Simulation summary

With PBEsol, we obtain for TiWRuAg (P4mm) a formation energy of 0.03 eV per atom.

With PET-OMat-S+D3(BJ) (machine-learned potential), we obtain for Te(Cl) in Ti2N2ClBr (R3m) (substituted fraction x = 1/4) a substitution energy E_sub of 2.80 eV.

When HgF2 (Fm-3m) at ambient pressure is measured, the volume is 14.17 Å³/atom (diffraction). Calculations on HgF2 (Fm-3m) (external pressure of 3 GPa) with MACE-MPA-0 (machine-learned potential) yield a cell volume per atom of 14.7 Å³ per atom.

With PBEsol, we obtain for Na3VO4 (I-42m) (under biaxial strain of +2.4% in the (001) plane) a static dielectric constant ε_0 of 5.8.